crystal; space group; case; observed; theory; remark; calculated E_gap [eV]
TiVMo2N4; P3m1; on the lattice of ZrVMo2N4; -; PBEsol+DMFT; -; 0.00
SrCaSn; Pnma; -; -; r²SCAN; -; 0.60
In0.1Sc0.9TaO4; P2/c; randomly substituted solid solution; -; HSE06; -; 5.79
TlVI3; C2/c; -; -; r2SCAN+U+rVV10; -; 2.50
Al4NP2Sb; Pmm2; -; -; HSE06; -; 0.00
In2Ga2S5Se; C2; -; -; MVS; doubtful: the run may have ended in a false, metastable or unconverged electronic or spin state; 1.39
LaAg2Al; P63/mmc; -; -; r²SCAN; -; 0.00
C24H32I6N4Pb; P-1; -; -; r2SCAN+rVV10; -; 2.60
Rb2PaO4; I4/mmm; -; -; HSE06; -; 0.61
Au4In3Sb; Cmmm; -; -; HSE06; -; 0.00
InSe; -; sheet; -; r²SCAN; -; 1.94
CoSb3; Im-3; -; band gap = 0.03 eV (skutterudite, ultraviolet photoemission spectroscopy); HSE06; -; 0.74
SrPt3In2; P6/mmm; in the unit cell of SrPt3Al2; -; PBEsol; -; 0.00
Sc0.7In1.3Si2O7; C2/m; randomly substituted solid solution; -; HSE06; -; 5.26
RbSeS4; P-1; -; -; r2SCAN+rVV10; -; 1.11
Y3RhNi; P21/m; -; -; HISS; -; 0.00
rhombohedral Sb2Te3; R-3m; -; band gap = 0.3 eV (tetradymite, 298 K); HSE06; without spin-orbit coupling; 0.43
ordered PdIn0.5Ga0.5; P4/mmm; -; -; r²SCAN; -; 0.00
C18H9Cl2N3O3; P-1; -; -; HSE06; -; 3.92
ternesite (calcium silicosulfate); -; -; -; HSE06; -; 6.20
RaYb2F8; C2/m; -; -; r²SCAN; -; 1.20
La4Cu4O4Se3S; P4mm; -; -; r²SCAN; -; 1.87
NaBS2 (sodium metathioborate); R-3c; -; -; HSE06; -; 3.49
Rb3Li2HgF8; P-3m1; -; -; r²SCAN; -; 0.00